Simulation summary

formula & space group & system & theory & result & experiment \\
\hline
KLaO2 & P63/mmc & - & PBE0 & lowest optical phonon at the zone centre (negative if imaginary) 34.58 cm⁻¹ & - \\
Pb3SnO & Pm-3m & - & DFT-PBEsol & lowest optical phonon at the zone centre (negative if imaginary) 34.59 cm⁻¹ & - \\
ordered Ba$_{0.5}$Sr$_{0.5}$O$_{2}$ & Cmmm & biaxially strained by -1% in the (100) plane & DFT-PBEsol & lowest optical phonon at the zone centre (negative if imaginary) -143.5 cm⁻¹; mean electronic relative permittivity 3.555; long-wavelength refractive index (mean over directions) 1.885 & - \\
CsY2TlSe4 & P-6m2 & - & PET-MAD-S 1.6 (machine-learned potential) & lowest optical phonon at the zone centre (negative if imaginary) 34.30 cm⁻¹ & - \\
ordered Rb$_{0.5}$Li$_{0.5}$Cl & Cmcm & - & DFT-PBEsol & lowest optical phonon at the zone centre (negative if imaginary) 14.07 cm⁻¹; mean electronic relative permittivity 2.545; long-wavelength refractive index (mean over directions) 1.595 & - \\
AlB$_{3}$Sb$_{3}$As & Pm & - & DFT-r2SCAN & lowest optical phonon at the zone centre (negative if imaginary) 34.58 cm⁻¹ & - \\
ScV2 & P6/mmm & - & SevenNet-l3i5 (machine-learned potential) & lowest optical phonon at the zone centre (negative if imaginary) -66.64 cm⁻¹ & - \\
MnCo & Pm$\bar{3}$m & biaxially strained by +1.2% in the (110) plane & DFT-r2SCAN & lowest optical phonon at the zone centre (negative if imaginary) 262.6 cm⁻¹ & - \\
RhAsSe & P2$_{1}$3 & under an applied pressure of 10 GPa & HSE12s & lowest optical phonon at the zone centre (negative if imaginary) 137.0 cm⁻¹ & - \\
Sc$_{2}$Rh$_{3}$Ge & R$\bar{3}$m & - & MACE-MPA-0 (machine-learned potential) & lowest optical phonon at the zone centre (negative if imaginary) 45.78 cm⁻¹ & - \\
Cs$_{2}$PdH$_{4}$ & P4$_{2}$/mnm & uniaxially strained by +3.6% along [001], zero transverse strain & DFT-PBEsol & lowest optical phonon at the zone centre (negative if imaginary) 29.58 cm⁻¹; mean electronic relative permittivity 2.982; long-wavelength refractive index (mean over directions) 1.727; birefringence (extraordinary less ordinary index) 0.025 & - \\
Mg$_{4}$OTe$_{3}$ & R3m & - & DFT-PBEsol & lowest optical phonon at the zone centre (negative if imaginary) -175.4 cm⁻¹ & - \\
Cd3SnTe4 & I-42m & - & DFT-r2SCAN & lowest optical phonon at the zone centre (negative if imaginary) 26.01 cm⁻¹ & - \\
columbite TiO$_{2}$ & - & (001)-plane biaxial strain: -1.5%, cell clamped out of plane & DFT-PBEsol & lowest optical phonon at the zone centre (negative if imaginary) 157.4 cm⁻¹; mean electronic relative permittivity 7.441; long-wavelength refractive index (mean over directions) 2.728 & unstrained TiO2 (P42/mnm): electronic permittivity 6.34 (average over crystal directions); unstrained TiO2 (phase not stated): refractive index 2.584 (single crystal) \\
Y$_{4}$CoTe$_{3}$ & Cmmm & - & SevenNet-l3i5 (machine-learned potential) & lowest optical phonon at the zone centre (negative if imaginary) 31.16 cm⁻¹ & - \\
SiGe$_{4}$C & P3m1 & - & PET-OMat-S (machine-learned potential) & lowest optical phonon at the zone centre (negative if imaginary) 63.15 cm⁻¹ & - \\